## amorphous SiN1.333, boron at the silicon position (B_Si), mean over sites
HSE06 results
remark: this method missed its lab check in oxides; a learned potential made the glass; only 3 of 6 sites gave a value
vertical level above valence band (charge 0 to -1): 1.92 eV
vertical level below conduction band (charge 0 to -1): 2.34 eV

## C16H26N2S2 (P-1)
r2SCAN+rVV10 results
volume: 8.8 Å³/atom
experiment: volume 9.67 Å³/atom (293 K, diffraction)

## Ca2ZrSi4O12 (P21/m)
r2SCAN results
field gradient Vzz (Zr): -5.03 ×10²¹ V/m²
field gradient's asymmetry (Zr): 0.30
quadrupole coupling size (Zr): 21.4 MHz
highest NQR line (Zr): 6.31 MHz

## amorphous FeWB (atomic ratio Fe:W:B = 75:10:15)
r2SCAN results
remark: a learned potential made the glass
harmonic heat capacity (500 K): 0.380 J/(g K)
harmonic heat capacity (600 K): 0.385 J/(g K)

## Hf2MnFe5B2 (P4/mbm)
r2SCAN results
states at Fermi level with spin-orbit coupling: 0.50 per eV per atom
cohesive energy with spin-orbit coupling: 5.29 eV/atom

## Ni2TiO4 (Fd-3m)
r2SCAN+U results
highest phonon frequency: 794 cm-1
highest longitudinal phonon frequency at gamma: 779 cm-1
mean phonon frequency: 369 cm-1
Debye temperature of the mean phonon frequency: 707 K
widest phonon gap: 121 cm-1
zero point energy: 68.6 meV/atom

## Mn5Ge (Cmmm)
r2SCAN results
volume: 13.9 Å³/atom

## ordered Mg0.25Zn0.75Te (Pmm2)
r2SCAN results
lowest optical phonon at the zone centre (negative if imaginary): 47.50 cm⁻¹
mean lattice thermal conductivity at 300 K: 12.77 W/(m K)
mean lattice thermal conductivity at 300 K with a single isotope of each element: 13.18 W/(m K)

## HgZn4Se2Te3 (R3m)
Stillinger-Weber (force field) results
remark: without LO-TO splitting
highest zone-center phonon frequency: 314 cm-1

## CsKUS3 (C2/c)
r2SCAN+rVV10 results
sizes of spin moments (with spin-orbit coupling, U): 1.70 μB
net spin moment (with spin-orbit coupling): 1.90 μB per formula unit

## amorphous Si37.6Al2.4O22.2N37.8
r2SCAN+rVV10 results
remark: a learned potential made the glass
density: 2.905 g/cm³
Young's modulus: 199.889 GPa
mean coordination of the cations: 4.050
mean bond length: 1.720 Å
formation energy: -1.691 eV/atom

## BeZn3Te4 (P-43m)
PBEsol results
formation energy: -0.38 eV/atom

## BaGeTeO6 (P312), electrons in the conduction band
HSE06+SOC results
Seebeck coefficient at 300 K (doping 1e+18 per cm³): -400 μV/K
Seebeck coefficient at 300 K (doping 1e+19 per cm³): -210 μV/K
Seebeck coefficient at 300 K (doping 1e+20 per cm³): -67 μV/K

## La4Bi2AsS (Imma)
r2SCAN+rVV10 results
interband ε2 (0.5 eV): 4.9
interband ε2 (0.75 eV): 2.0
interband ε2 (1 eV): 2.3
interband ε2 (1.25 eV): 5.9
interband ε2 (1.5 eV): 8.1
interband ε2 (2 eV): 7.0

## In2O3 (Ia-3), Ge migration by the interstitial mechanism, bixbyite, charge +4
r2SCAN results
remark: r2SCAN's barrier changed by -0.67 eV from the smaller supercell to the larger, so it may not be converged in the cell's size
migration barrier (in all three dimensions): 1.12 eV

## Sn5Se3Te2 (R-3m)
PBEsol results
formation energy: -0.38 eV/atom